Calculated properties

DFT-r2SCAN predicts that hexagonal SrIr₂ (P6₃/mmc, No. 194) has a modulus of elasticity in shear of 64.8 GPa, a modulus of elasticity in tension of 171 GPa, a Poisson's ratio σ of 0.32, a density ρ of 13.8 g/cc, a bulk modulus under hydrostatic loading of 162 GPa and a Ranganathan–Ostoja-Starzewski anisotropy index of 0.10. As measured, SrIr2 (cubic Laves phase C15 (MgCu2 type), Fd-3m) has a bulk modulus of 148.7 GPa. DFT-r2SCAN gives monoclinic BaSr₄Ca₂ (C2/m, No. 12) a modulus of elasticity in shear of 5.3 GPa, a modulus of elasticity in tension of 13.8 GPa, a Poisson's ratio σ of 0.31, a density ρ of 2.52 g/cc, a bulk modulus under hydrostatic loading of 12.1 GPa and a Ranganathan–Ostoja-Starzewski anisotropy index of 8.3. DFT-r2SCAN predicts that tetragonal YMnGa₆ (P4/mmm, No. 123) has a modulus of elasticity in shear of 47.5 GPa, a modulus of elasticity in tension of 119 GPa, a Poisson's ratio σ of 0.25, a density ρ of 6.46 g/cc, a bulk modulus under hydrostatic loading of 80.0 GPa and a Ranganathan–Ostoja-Starzewski anisotropy index of 0.02. DFT-r2SCAN predicts that orthorhombic LaMg₄Zn₂ (Cmmm, No. 65) has a modulus of elasticity in shear of 18.1 GPa, a modulus of elasticity in tension of 48.4 GPa, a Poisson's ratio σ of 0.33, a density ρ of 3.83 g/cc, a bulk modulus under hydrostatic loading of 47.8 GPa and a Ranganathan–Ostoja-Starzewski anisotropy index of 9.7. DFT-r2SCAN gives rhombohedral Mg₂NiTi₅N₈ (R-3m, No. 166) a modulus of elasticity in shear of 169 GPa and a modulus of elasticity in tension of 411 GPa. r2SCAN+rVV10 gives rucklidgeite (PbBi₂Te₄) a modulus of elasticity in shear of 22 GPa and a modulus of elasticity in tension of 53 GPa. DFT-r2SCAN predicts that tetragonal Mg₄GaSn₅ (P4/mmm, No. 123) has a modulus of elasticity in shear of 11.6 GPa, a modulus of elasticity in tension of 32.2 GPa, a Poisson's ratio σ of 0.39, a density ρ of 5.39 g/cc, a bulk modulus under hydrostatic loading of 50.4 GPa and a Ranganathan–Ostoja-Starzewski anisotropy index of 1.0. DFT-r2SCAN gives ZnF2 (Pa-3) a modulus of elasticity in shear of 48.8 GPa, a modulus of elasticity in tension of 130 GPa, a Poisson's ratio σ of 0.34, a density ρ of 5.44 g/cc, a bulk modulus under hydrostatic loading of 132 GPa and a Ranganathan–Ostoja-Starzewski anisotropy index of 0.02. As measured, ZnF2 (P42/mnm) has a density of 5 g/cm³ (298 K) and a bulk modulus of 105.2 GPa (adiabatic). As measured, ZnF2 (rutile, P42/mnm) has a shear modulus of 39.37 GPa (296 K, Hill average from single-crystal elastic constants, ultrasonic pulse) and a Poisson's ratio of 0.334 (296 K, Hill average from single-crystal elastic constants, ultrasonic pulse). DFT-r2SCAN gives orthorhombic KP₄N₇ (Pnma, No. 62) a modulus of elasticity in shear of 90.3 GPa, a modulus of elasticity in tension of 219 GPa, a Poisson's ratio σ of 0.21, a density ρ of 3.07 g/cc, a bulk modulus under hydrostatic loading of 127 GPa and a Ranganathan–Ostoja-Starzewski anisotropy index of 0.15. DFT-r2SCAN gives La2Pd4ZnGe3 (P-4m2) a modulus of elasticity in shear of 28.1 GPa, a modulus of elasticity in tension of 77.9 GPa, a Poisson's ratio σ of 0.39, a density ρ of 8.46 g/cc, a bulk modulus under hydrostatic loading of 114 GPa and a Ranganathan–Ostoja-Starzewski anisotropy index of 2.2. DFT-r2SCAN gives orthorhombic Nb₂P₅ (Pnma, No. 62) a modulus of elasticity in shear of 89.1 GPa, a modulus of elasticity in tension of 222 GPa, a Poisson's ratio σ of 0.25, a density ρ of 5.05 g/cc, a bulk modulus under hydrostatic loading of 145 GPa and a Ranganathan–Ostoja-Starzewski anisotropy index of 0.41. DFT-r2SCAN gives hexagonal UCoSn (P-62m, No. 189) a modulus of elasticity in shear of 57 GPa and a modulus of elasticity in tension of 146 GPa. DFT-r2SCAN gives trigonal Y₃Mg₂Al (P-3m1, No. 164) a modulus of elasticity in shear of 34.2 GPa, a modulus of elasticity in tension of 84.0 GPa, a Poisson's ratio σ of 0.23, a density ρ of 3.65 g/cc, a bulk modulus under hydrostatic loading of 51.5 GPa and a Ranganathan–Ostoja-Starzewski anisotropy index of 2.1. DFT-r2SCAN predicts that hexagonal MoRe₄C₃ (P-6m2, No. 187) has a modulus of elasticity in shear of 276 GPa and a modulus of elasticity in tension of 676 GPa. r2SCAN+rVV10 predicts that monoclinic Tl₅SrTiNbSe₈ (Pc, No. 7) has a modulus of elasticity in shear of 8 GPa and a modulus of elasticity in tension of 21 GPa. DFT-r2SCAN predicts that PrPd2Si2 (I4/mmm) has a modulus of elasticity in shear of 62.4 GPa, a modulus of elasticity in tension of 162 GPa, a Poisson's ratio σ of 0.30, a density ρ of 7.61 g/cc, a bulk modulus under hydrostatic loading of 133 GPa and a Ranganathan–Ostoja-Starzewski anisotropy index of 0.25.